N₅RuZr₅ in C2/m, -1.5% uniaxial deformation along [100]
functional: DFT (r2SCAN)
V/N: 12.8 A^3/atom

Ca₃Cu₄O₁₂Ra₂Tl₂ in I4/mmm
functional: r2SCAN+U
V/N: 14.1 A^3/atom

wurtzite OZn in P6₃mc, spin-paired calculation
functional: r2SCAN+rVV10
V/N: 11.7 A^3/atom
experiment: OZn (P63mc): volume = 11.90 Å³/atom (298 K, diffraction)

FeGaH₆Na in P312
functional: DFT (r2SCAN)
V/N: 9.0 A^3/atom

NbTa₂Te₆ in C2/m, spin-paired calculation
functional: r2SCAN+rVV10
V/N: 26.9 A^3/atom

As₃Ba₂U in C2/m
functional: r2SCAN+rVV10
V/N: 31.6 A^3/atom

AlN in P6₄22
functional: DFT (r2SCAN)
V/N: 9.4 A^3/atom
experiment: AlN (P63mc): volume = 10.43 Å³/atom (diffraction)

Si₀.₉₆₉C₀.₀₃₁ in Fd3̄m, randomly mixed alloy
functional: DFT (r2SCAN)
V/N: 19.4 A^3/atom

Ca₂Cl₂S in P3̄m1
functional: DFT (LDA)
V/N: 23.8 A^3/atom

C₄Hf₂TaW in C2/m
functional: DFT (LDA)
V/N: 11.1 A^3/atom

AcLaSe₄Tl₂ in P2/m
functional: HSE12s
V/N: 33.5 A^3/atom

CaCoLa₂Ni in Pm
functional: hybrid DFT (HSE06)
V/N: 26.2 A^3/atom